First-principles data

the Pb5Sn4Te10 (0001) surface in R-3m was studied in r2SCAN, where its surface energy equals 0.07 J/m².
Within PET-OMAD-S (machine-learned potential), ScAg2In in Fm-3m is found to have a shear modulus (Hill average) of 29.75 GPa, a Young's modulus (Hill average) of 80.54 GPa, an elastic constant C11 of 103.8 GPa, an elastic constant C12 of 85.63 GPa, an elastic constant C44 of 62.01 GPa and a Poisson's ratio (Hill average) of 0.354.
Mg3WN4 in Pmn21 was studied in r2SCAN, where its density equals 5.05 g/cm³, its energy above competing phases equals -153 meV/atom and its cohesive energy equals 5.11 eV/atom.
Within r2SCAN+D3(BJ), TiSn3Se8 in P2/m (+0.75% biaxial strain parallel to (100)) is found to have a density of states within about 0.4 eV of the Fermi level of 0.217 states/eV per atom, an energy relative to the unstrained cell of 1.103 meV/atom and a mean in-plane stress, positive in tension of 0.888 GPa.
Sb4O5Br2 in P21/c was studied in r2SCAN, where its density equals 5.18 g/cm³, its energy above competing phases equals -9 meV/atom and its cohesive energy equals 3.73 eV/atom.
KPbCoO4 in P2/c was studied in r2SCAN+rVV10, where its density equals 5.95 g/cm³ and its cohesive energy equals 4.26 eV/atom.
Within HSE06@PBE, MgCd2S3 in I-4m2 is found to have a calculated smallest direct gap of 2.693 eV.
CuTaTe5 in I-4 was studied in r2SCAN+rVV10, where its density equals 6.35 g/cm³, its energy above competing phases equals 206 meV/atom and its cohesive energy equals 3.62 eV/atom.
Within r2SCAN+U, Mn4O5(OH)3 in Pm is found to have a volume of 9.3 Å³ per atom.
Within r2SCAN+rVV10, AgTi4S8 in P2/m is found to have a spin polarisation of the current, negative for the minority spin of 0.0 %, a root-mean-square Fermi velocity of 2.91 10⁵ m/s, a lowest plasma frequency of any direction of 1.26 eV, a resistivity times mean free path of 29.8 10⁻¹⁶ Ω m², a resistivity times mean free path, along the best axis of 21.4 10⁻¹⁶ Ω m² and a resistivity times mean free path, along the worst axis of 83.1 10⁻¹⁶ Ω m².
Bi2PtI2 in I4/m was studied in r2SCAN+rVV10, where its density equals 7.56 g/cm³, its energy above competing phases equals 275 meV/atom, its cohesive energy equals 2.95 eV/atom and its states at Fermi level equals 0.26 per eV per atom.
Within PET-OMAD-S (machine-learned potential), full-Heusler HfNi2Sn in Fm-3m is found to have a volume of 14.9 Å³ per atom. Experiment gives it a volume of 15.19 Å³/atom (diffraction).
Within r2SCAN, for one domain at 0 K, Li4(BH4)Cl3 in Cc is found to have a size of the longitudinal piezoelectric coefficient d along c of 18.2 pC/N.
CaTi(BO3)2 in R-3 was studied in r2SCAN, where its density equals 3.27 g/cm³, its energy above competing phases equals 7 meV/atom and its cohesive energy equals 6.66 eV/atom.
Within r2SCAN, K2MgSn in Cmcm is found to have a net magnetic moment of 0.00 μB per atom.
Within HSE06, of the electrons alone, at long wavelengths, Hg2Si2O5 in C2 is found to have a birefringence of 0.361 and a refractive index of 1.694.
Within r2SCAN, YPd3Ga2 in P6/mmm is found to have a net magnetic moment of 0.00 μB per atom.
Within r2SCAN+rVV10, LiLaOTe in P4/nmm is found to have an energy above competing phases of -2 meV/atom.
Within HSE06, LiBrO3·H2O in P1 is found to have a calculated least direct gap of 5.50 eV.
LiNiRuO4 in C2 was studied in r2SCAN+U, where its net magnetic moment equals 0.00 μB per atom.
Within r2SCAN+rVV10, uranium dibismuthide in P4/nmm is found to have a formation energy of -0.27 eV per atom. When it is measured, the formation enthalpy is -102 kJ/mol (298 K).
C15 YIr2 in Fd-3m was studied in r2SCAN, where its density equals 14.67 g/cm³, its energy above competing phases equals -151 meV/atom, its cohesive energy equals 7.00 eV/atom and its states at Fermi level equals 0.52 per eV per atom.
rocksalt silver monobromide was studied in r2SCAN+rVV10, where its net magnetic moment equals 0.00 μB per atom.
Within CHGNet 0.3.0 (machine-learned potential), rocksalt scandium(III) nitride is found to have a shear modulus (Hill average) of 66.87 GPa, a Young's modulus (Hill average) of 177.5 GPa, an elastic constant C11 of 240.6 GPa, an elastic constant C12 of 136.7 GPa, an elastic constant C44 of 79.16 GPa and a Poisson's ratio (Hill average) of 0.327.